DFT results

Crystal  Space group  System  experimental value  Method  Remark  Result
tetragonal Al7AuLa2  #115  -  -  r²SCAN  -  field gradient Vzz (La) 3.09 ×10²¹ V/m²; field gradient's asymmetry (La) 0.39; quadrupole coupling size (La) 15.4 MHz; highest NQR line (La) 3.25 MHz
trigonal Hf2N2S  #164  evaluated at temperature T = 600 K  -  r²SCAN  -  median free path (heat carriers) 12 nm; median speed (heat carriers) 2.7 km/s; median lifetime (heat carriers) 5.2 ps
cubic Cu4TaMg  #216  -  -  r²SCAN  -  calculated band gap 0.0 eV
trigonal RhBiSrO6  #163  -  -  r²SCAN  -  field gradient Vzz (Sr) -3.58 ×10²¹ V/m²; field gradient's asymmetry (Sr) 0.13; quadrupole coupling size (Sr) 26.4 MHz; highest NQR line (Sr) 4.39 MHz; field gradient Vzz (Bi) 17.6 ×10²¹ V/m²; field gradient's asymmetry (Bi) 0.18
rock-salt strontium monoselenide  -  -  volume = 30.23 Å³/atom (diffraction)  HSE06  -  volume 31 Å³ per atom
FeP4O11  P-1  -  -  r2SCAN+U  -  Curie temperature 0.67 K; mean field temperature 1.9 K; Curie Weiss temperature -2.0 K; magnon bandwidth 0.26 meV
orthorhombic Er2SeS2  #71  -  -  HSE06+D3  4f moments left out  net moment 0.0 μB per atom
tetragonal Al4PdNi3  #123  -  -  r²SCAN  -  unscreened plasma energy of free electrons 7.18 eV; least unscreened plasma energy over polarisations 7.06 eV; lowest plasmon 18.07 eV; plasmonic quality −ε1/ε2 at 633 nm 0.08; sunlight absorbed by an opaque piece 36 %; daylight through a 10 nm film 49 %